We ran PBE+D3(BJ) on 2H-stannic sulfide (space group P-3m1) (at 6 GPa) (remark: without LO-TO splitting) and found that its top optical phonon is 342 cm⁻¹. As measured, SnS2 (P-3m1) at ambient pressure has a highest zone-centre phonon of 339 cm⁻¹ (single crystal, room-temperature far-infrared reflectivity).
We ran PBEsol, harmonic on CsOH·2H2O (space group P4mm) and found that its lowest optical phonon at Γ (negative if imaginary) by PBEsol is 84 cm⁻¹, its highest phonon at Γ without the LO shift by PBEsol is 3697 cm⁻¹, its lowest phonon among the waves that double the cell (negative if imaginary) by PBEsol is 40 cm⁻¹, its most imaginary phonon (negative, or 0 if there is none) by PBEsol is 0 cm⁻¹, its top of the phonon spectrum by PBEsol is 3698 cm⁻¹ and its mean phonon frequency by PBEsol is 1010 cm⁻¹.
When VTaC2 (space group P-6m2) is calculated with WC, the density of states within about 0.2 eV of the Fermi level is 0.961 states/eV per atom and the mean Fermi velocity is 2.757 10⁵ m/s.
When InAlN2 (space group P3m1) is calculated with DFT (PBE) (remark: doubtful), the static permittivity is 11.2.
We ran DFT (PBE) on akimotoite (magnesium metasilicate) (at 9 GPa) and found that its mean electron mass is 0.40 electron masses.
When alpha-Pd3Nb is calculated with r2SCAN meta-GGA, the plasma energy in r2SCAN is 4.52 eV, the resistivity at 300 K of a square wire 8 nm wide in r2SCAN is 23.3 μΩ cm, the phonon-limited resistivity at 77 K by Ziman's formula is 1.99 μΩ cm, the rise of the phonon-limited resistivity with temperature at 300 K in r2SCAN is 0.36 % per K, the Drude lifetime of the electrons at 300 K in r2SCAN is 18.2 fs and the ratio of the highest to the lowest resistivity by direction in r2SCAN is 1.79.
When AgRbBr2 (space group P4/mmm) is calculated with DFT (PBEsol), the shear modulus (Hill average) is 8.82 GPa, the Young's modulus (Hill average) is 23.64 GPa, the highest zone-centre vibration of the computed cell is 169.9 cm⁻¹, the Poisson's ratio (Hill average) is 0.341, the longitudinal speed of sound in a polycrystal is 2.765 km/s and the transverse speed of sound in a polycrystal is 1.360 km/s.
When Cr2TlLiS4 (space group Imma) is calculated with DFT (PBE), the density is 4.93 g/cm³, the energy above competing phases is 151 meV/atom, the cohesive energy is 3.68 eV/atom and the states at Fermi level is 0.11 per eV per atom.
When AlGaNi2 (space group Fm-3m) is calculated with DFT (PBEsol), the resistivity at 300 K of a square wire 8 nm wide is 18.4 μΩ cm.
We ran HSE06 hybrid DFT on cerium oxide fluoride (space group P4/nmm) and found that its computed band gap is 3.78 eV.
We ran r2SCAN meta-GGA on ZrCs2SCl4 (space group P4mm) and found that its energy of formation is -2.20 eV per atom.
We ran DFT (PBEsol) on rock-salt SrTe (space group Fm-3m) and found that its volume is 36.2 Å³ per atom.
We ran DFT (PBEsol) on BaS3 (space group P-421m) (-3% biaxial strain in the (110) plane) and found that its longitudinal speed of sound in a polycrystal is 4.633 km/s, its transverse speed of sound in a polycrystal is 2.664 km/s and its elastic Debye temperature is 311.2 K.
When a sheet of Pt2SSe3 (space group C2/m) (1 layer) is calculated with PBE+D3(BJ), the cleavage energy is 0.66 J/m².
We ran r2SCAN meta-GGA on K2PdBr3F (space group Amm2) and found that its change of the mean refractive index with pressure is 64.54 10⁻³ per GPa, its largest stress-optic coefficient is 75.01 per TPa and its largest acousto-optic figure of merit for longitudinal sound is 268.4 10⁻¹⁵ s³/kg.
We ran DFT (PBE) on Nb2MoN3 (space group P-6m2) and found that its energy of formation is -0.87 eV per atom.
We ran r²SCAN+rVV10 on MgBe2Cl6 (space group P21/c) and found that its volume is 20.7 Å³ per atom.
When TiNi4Cd (space group F-43m) is calculated with r2SCAN meta-GGA, the density is 8.71 g/cm³, the energy above competing phases is 88 meV/atom, the cohesive energy is 4.29 eV/atom and the states at Fermi level is 0.68 per eV per atom.
When Ba2SrSi3O9 (space group P63/m) is calculated with r2SCAN meta-GGA, the energy of formation is -3.19 eV per atom.
When InTi2Ge (space group P63/mmc) is calculated with PW91 (remark: doubtful: it includes the strain energy of another functional's geometry), the energy of formation is -0.19 eV per atom.
We ran r²SCAN+rVV10 on PoCl4 (space group I41/amd) and found that its net moment is 0.00 μB per atom.
When Rb3MoO5H (space group C2) is calculated with r2SCAN meta-GGA, the energy above competing phases is 11 meV/atom and the cohesive energy is 4.45 eV/atom.
When Rh3Li (space group P-6m2) is calculated with r2SCAN meta-GGA, the volume is 13.6 Å³ per atom.
We ran DFT (PBEsol) on Ba3Au (space group R-3m) and found that its logarithmic mean energy of the phonons that couple is 5.1 meV and its product of λ and the phonons' mean square energy is 11 meV².